- MnInBr3 (Pnma): HSE06 calculated Eg^dir 2.87 eV
- Eu6Mg7H26 (C2/m, monoclinic): HSE06 calculated Eg^dir 2.08 eV
- Nb2Ru3Ge2 (R3m, rhombohedral): r²SCAN calculated Eg^dir 0.89 eV
- Ge8Se7S (Cc, monoclinic): HSE06 calculated Eg^dir 1.22 eV
- Cs2TlIrCl6 (Fm-3m, cubic): HSE06 calculated Eg^dir 3.28 eV, calculated electronic band gap Eg with SOC included 2.81 eV, calculated minimum direct band gap with spin-orbit coupling 2.91 eV
- NbF5 (C2/m, monoclinic): HSE06+D3 calculated Eg^dir 7.18 eV
- Sr2MgNpS5 (Cmc21, orthorhombic): HSE06 calculated Eg^dir 2.58 eV
- C6H18I6N2Pb (P21/c, monoclinic): HSE06 calculated Eg^dir 2.88 eV, calculated electronic band gap Eg with SOC included 2.00 eV, calculated minimum direct band gap with spin-orbit coupling 2.00 eV
- ZnAlON (Pca21, orthorhombic): HSE06+D3 calculated Eg^dir 3.77 eV, density ρ 4.71 g/cc, energy above the lowest-energy combination of other phases 25 meV atom⁻¹
- LuPO4 (I41/a, tetragonal): r²SCAN calculated Eg^dir 6.62 eV; vs experiment: LuPO4 (I41/amd): optical gap 8.6 eV (host exciton creation energy)
- Na2LaInF8 (Pmmm): r²SCAN calculated Eg^dir 5.43 eV
- 15R-ZnS: r²SCANh calculated Eg^dir 3.43 eV, density ρ 4.13 g/cc, energy above the lowest-energy combination of other phases -618 meV atom⁻¹; vs experiment: ZnS (phase not stated): density 4.09 g/cm³ (300 K); ZnS (zinc blende, F-43m): band gap 3.7 eV
- RhI2Br (C2/m, monoclinic): HSE06 calculated Eg^dir 2.13 eV, calculated electronic band gap Eg with SOC included 1.72 eV, calculated minimum direct band gap with spin-orbit coupling 2.02 eV
- Ba3La4O9 (Cc, monoclinic): HSE06 calculated Eg^dir 5.15 eV, density ρ 6.54 g/cc, energy above the lowest-energy combination of other phases 50 meV atom⁻¹
- Ca5GaBr5 (C2/m): HSE06 calculated Eg^dir 1.15 eV, calculated electronic band gap Eg with SOC included 1.09 eV
- MgCoF4 (I41md): HSE06 calculated Eg^dir 5.23 eV
- KTlAl2Br8 (R-3, rhombohedral): HSE06 calculated Eg^dir 5.66 eV, calculated electronic band gap Eg with SOC included 4.93 eV, calculated minimum direct band gap with spin-orbit coupling 4.99 eV
- RaPb2Se3 (Immm): r²SCAN+rVV10 calculated Eg^dir 1.78 eV, calculated electronic band gap Eg with SOC included 1.01 eV
- BaPb2(CO3)2F2 (R-3m, rhombohedral): HSE06 calculated Eg^dir 5.45 eV, calculated electronic band gap Eg with SOC included 5.04 eV, calculated minimum direct band gap with spin-orbit coupling 5.06 eV
- NaSbTeO6 (Imma, orthorhombic): HSE06 calculated Eg^dir 3.06 eV
- Na3YBi2Se6 (C2/m): HSE06 calculated Eg^dir 2.65 eV, calculated electronic band gap Eg with SOC included 1.75 eV, calculated minimum direct band gap with spin-orbit coupling 2.03 eV
- Ca5GeSb2 (Pnma, orthorhombic): r²SCAN+rVV10 calculated Eg^dir 0.51 eV, calculated electronic band gap Eg with SOC included 0.48 eV
- Bi2S3 (C2/m, monoclinic): r²SCAN+rVV10 calculated Eg^dir 1.50 eV, calculated electronic band gap Eg with SOC included 0.91 eV; vs experiment: Bi2S3 (Pnma): smallest direct gap 1.7 eV (electrodeposited film); Bi2S3 (orthorhombic, Pnma): band gap 1.3 eV
- α-SnS (Pnma, orthorhombic): HSE06 calculated Eg^dir 1.36 eV; vs experiment: smallest direct gap 1.33 eV (orthorhombic layered, single crystal, 300 K, spectroscopic ellipsometry)
- Zn2VIO7 (Pc): HSE06 calculated Eg^dir 4.24 eV, calculated electronic band gap Eg with SOC included 4.23 eV, calculated minimum direct band gap with spin-orbit coupling 4.23 eV
- DyHIBr (R3m, rhombohedral): r²SCAN+rVV10 (remark: 4f levels left out) calculated Eg^dir 3.83 eV, calculated electronic band gap Eg with SOC included 3.32 eV, calculated minimum direct band gap with spin-orbit coupling 3.56 eV
- Tl2Si2O5 (Fm-3m): HSE06 calculated Eg^dir 4.03 eV, density ρ 4.72 g/cc, energy above the lowest-energy combination of other phases -19 meV atom⁻¹
- Lu2TiO5 (C2/c, monoclinic): HSE06 calculated Eg^dir 4.82 eV, calculated electronic band gap Eg with SOC included 4.65 eV, calculated minimum direct band gap with spin-orbit coupling 4.80 eV
- Ba3SrRu2O9 (P63/mmc): HSE06 calculated Eg^dir 2.67 eV
- CsBiGeS4 (P21/c, monoclinic): HSE06 calculated Eg^dir 2.76 eV, calculated electronic band gap Eg with SOC included 2.17 eV, calculated minimum direct band gap with spin-orbit coupling 2.36 eV; vs experiment: CsBiGeS4 (monoclinic): band gap 2.28 eV
- Cs2SiTe3 (C2/m): HSE06 calculated Eg^dir 1.93 eV
- Nd3S2I5 (Pnma): HSE06 (remark: 4f levels left out) calculated Eg^dir 2.70 eV, calculated electronic band gap Eg with SOC included 2.48 eV